Q: What does r²SCAN+rVV10 give for a disordered solid solution of Mo0.857W0.143Se2 in R3m, no. 160?
A: The mixing energy is -0.6 meV/atom, the enthalpic interaction parameter is -0.016 eV per shared site, the theoretical density is 7.14 g cm⁻³ and the relative volume deviation from Vegard's law is 0.0 %.

Task: estimate the revPBE+D3 result for LaV2Al20 in Fd-3m.
Answer: longitudinal wave velocity vl 7.51 km s⁻¹, transverse speed of sound 4.53 km s⁻¹ and ΘD 593 K
In the lab, it shows a Debye temperature of 430 K (CeCr2Al20-type cubic, powder, calorimetric, heat capacity).

Task: estimate the hybrid DFT (HSE06) result for Ge3C in R-3m, no. 166.
Answer: V/N 17.2 Å³/atom

Q: What does DFT (r2SCAN) give for 3C-SiC in F-43m?
A: The one-dimensional rms displacement of Si atoms at 298 K is 0.049 Å and the one-dimensional rms displacement of C atoms at 298 K is 0.054 Å.

Task: estimate the r²SCAN+rVV10 result for BaAl2O4 in P6322, no. 182.
Answer: rigidity modulus 43 GPa and tensile modulus 113 GPa

Q: What does hybrid DFT (HSE06) give for In2SiO5 in Pnnm, no. 58?
A: The static dielectric constant is 7.4.

Q: What does DFT-LDA give for Nb2RuIrO8 in Imm2?
A: The net spin moment is 0.04 μB/atom.

Q: What does hybrid DFT (HSE06) give for Ca2Pd3O8 in C2/m, no. 12?
A: The high-frequency dielectric constant is 5.58, the optical index n is 2.36, the n_max − n_min is 0.628, the normal-incidence reflectance below the band gap is 0.164 and the high-frequency polarizability α∞ is 23.9 Å³ per formula unit.

Q: What does DFT (PBEsol) give for Cu2Ga6AsP3Te4 in Fmm2, no. 42 (remark: doubtful: the gap is so narrow that the bands may be inverted)?
A: The average electron effective mass is 0.17 mₑ.

Task: estimate the DFT (r2SCAN) result for Ag8SiS6 in Pna21.
Answer: average Bader volume per Ag atom 19.2 Å³, average Bader volume per Si atom 5.8 Å³ and average Bader volume per S atom 23.1 Å³

Task: estimate the DFT (PBEsol) result for TiV2AlB4 in P63/mmc.
Answer: formation enthalpy -0.81 eV/atom

Q: What does HSE06 + SOC give for Co3InSnS2 in R-3m, no. 166?
A: The intrinsic carrier concentration at 600 K is 5.2e+17 cm⁻³ and the intrinsic carrier concentration at 900 K is 8.4e+18 cm⁻³.

Q: What does r²SCAN+rVV10 with HSE06 band edges give for Li on the Ca site in SrCaSe2 in P4/nmm, no. 129 (remark: further charges may be stable)?
A: The trap level Et − Ev (0/-) is 0.49 eV and the trap depth Ec − Et (0/-) is 2.51 eV.

Q: What does DFT (r2SCAN) give for AuCu3-type ThSn3 in Pm-3m, no. 221?
A: The formation enthalpy is -0.42 eV/atom.

Task: estimate the DFT (r2SCAN) result for NiCrN2 in I-42d, no. 122.
Answer: Re εr at 633 nm wavelength 5.5 and optical dielectric constant (imaginary part, 633 nm) 16

Q: What does r²SCAN+rVV10 give for Cs2PaCl2F4 in C2/m, no. 12?
A: The net spin moment is 0.11 μB/atom.